DFT results

## trigonal AgSe₂Tl [P3̄1m]
rVV10 results
volume: 29.8 Å^3/atom
measured: volume = 28.01 Å³/atom (diffraction)

## tetragonal AlCuOTe [P4/nmm]
HSE06 results
volume: 15.3 Å^3/atom

## cubic BiCo₄In₄Sb₃ [P4̄3m]
HSE06 results
volume: 19.4 Å^3/atom

## ZrSn2C3 [Imm2]
PBEsol results
volume: 16.1 Å^3/atom

## tetragonal B₂MoV₂ [P4/mbm]
r2SCAN results
volume: 10.3 Å^3/atom

## Hf2MnPd [Fm-3m]
vdW-DF-cx results
volume: 16.4 Å^3/atom

## triclinic C₆H₁₅NO₂ [P1̄]
r²SCAN+rVV10 results
volume: 8.0 Å^3/atom
measured: volume = 8.81 Å³/atom (diffraction)

## orthorhombic Ag₂CsPS₄ [I222]
r²SCAN+rVV10 results
volume: 25.1 Å^3/atom